First-principles data

DFT (r2SCAN) predicts that TaNi3 on top of 4H-SiC (000-1) has an interface energy of 1.48 J/m².
r2SCAN+rVV10 gives P4/mmm FePt(001) on P-4m2 AlGaAs2(112) [zincblende (110)] (remark: this method failed a lab check: work of separation) a work of separation of 2.47 J/m².
r2SCAN shifted to the HSE06 gap predicts that monoclinic CdHF3 (P2_1/c, No. 14) has an onset of direct absorption at 1 per μm of 6.51 eV, a computed onset above band gap of 0.44 eV, an onset of direct absorption at 10 per μm of 7.21 eV, a direct absorption at 589 nm of 0.00 per μm and an efficiency of an ideal solar cell 0.5 μm thick by direct absorption of 0.0 %.
r2SCAN+D3(BJ) predicts that C7H8N4S (P21) (remark: doubtful: the cell isn't fully relaxed) has a volume of 10.0 Å³/atom. As measured, it has a volume of 10.49 Å³/atom (296 K, diffraction).
DFT (r2SCAN) gives hexagonal Zn3ScLa2 (P6_3/mmc, No. 194) a field gradient Vzz (La) of 9.47 ×10²¹ V/m², a field gradient's asymmetry (La) of 0.00, a quadrupole coupling size (La) of 47.2 MHz, a highest NQR line (La) of 10.1 MHz, a field gradient Vzz (Sc) of -0.45 ×10²¹ V/m² and a field gradient's asymmetry (Sc) of 0.00.
r2SCAN+U predicts that monoclinic NiTi4O20P4 (P2_1/c, No. 14) has an electron effective mass of 21.00 m_e.
DFT (r2SCAN) gives orthorhombic Mn2BeO3 (Imm2, No. 44) (at the lattice parameters of BeZn2O3) a lowest optical phonon at the zone centre (negative if imaginary) of 85.97 cm⁻¹.
DFT (r2SCAN) predicts that tetragonal CuZrHf2 (P4/mmm, No. 123) has a quadrupole coupling size (Zr) of 17.4 MHz, a highest NQR line (Zr) of 5.21 MHz, a field gradient Vzz (Cu) of -2.72 ×10²¹ V/m², a field gradient's asymmetry (Cu) of 0.00, a quadrupole coupling size (Cu) of 14.5 MHz and a highest NQR line (Cu) of 7.25 MHz.